{"formula": "monoclinic Sr3Ni2O6", "sg": "C2/m", "xc": "r2SCAN+U", "average volume per atom [A^3/atom]": 13}
{"formula": "LaBi3O4S2", "sg": "Amm2", "xc": "at 0 K, PBEsol", "maximum rij^S [pm/V]": 6.59, "max. n³r^S [pm/V]": 181.7, "largest clamped electro-optic figure of merit n³r/ε with ε along the field [pm/V]": 2.67}
{"formula": "A7 elemental antimony", "case": "at p = 2 GPa", "measured": "Sb (R-3m) at ambient pressure: volume 29.99 Å³/atom (78 K, diffraction)", "xc": "LDA", "average volume per atom [A^3/atom]": 29}
{"formula": "cubic perovskite CsHgF3", "xc": "mBJ", "effective mass of electrons [m0]": 0.47}